First-principles data

According to PBEsol, PdTe2 [P-3m1] has a lowest optical phonon at the zone centre (negative if imaginary) of 81.13 cm⁻¹, a resistivity from phonons at 300 K (in the basal plane) of 16.76 μΩ cm, a resistivity from phonons at 300 K (along c) of 20.56 μΩ cm, an electron-phonon coupling constant λ of 0.534 and an electrons' mean free path at 300 K of 8.123 nm. As measured, it has a resistivity of 24 μΩ cm (hexagonal layered P-3m1, single crystal, in the basal plane, 300 K, four-probe electrical resistivity), a resistivity of 60 μΩ cm (CdI2 type, ceramic, 300 K, electrical resistivity) and an electron–phonon coupling constant of 0.59 (polycrystal, by McMillan's formula, McMillan formula with mu* = 0.13).
At the r²SCAN level, ScRbTe$_{2}$ [#166] shows a calculated least direct gap of 1.66 eV.
At the PBEsol level, Sn$_{2}$Al$_{3}$Zn$_{3}$Li$_{12}$ [#160] (wavelength: 800, thickness: 10) shows a least plasma energy over polarisations of 3.82 eV, a ratio of the second-greatest to the greatest of the three principal plasma energies of 1, a width of the clear window above the lowest plasmon of 0.00 eV, a reflectance at 800 nm of 81 %, a plasmonic quality −ε1/ε2 at 800 nm of 2.45 and a lightness L* of 64.
At the r²SCAN+U level, Mn$_{11}$Co$_{4}$O$_{24}$ [#8] shows a calculated band gap of 0.5 eV.
According to rev-vdW-DF2, GeSi2C2Sn [Imm2] has a density of states within about 0.2 eV of the Fermi level of 0.241 states/eV per atom.
According to r²SCAN, fcc Ir [#225] (at 7.5 gigapascals) has a resistivity at 300 K of 4 μΩ cm. When Ir (Fm-3m) at ambient pressure is measured, the resistivity is 5.3 μΩ cm (298 K, near room temperature).
At the HSE06 level, Cu$_{2}$Na$_{4}$S$_{3}$ [#8] shows a calculated least direct gap of 2.78 eV.
According to r²SCAN, Ba2NiSbO6 [R-3m] has a largest atomic moment of 1.67 μB, a magnetisation of 0.00 T and a lead of parallel spins over the best other order of -15 meV per magnetic atom.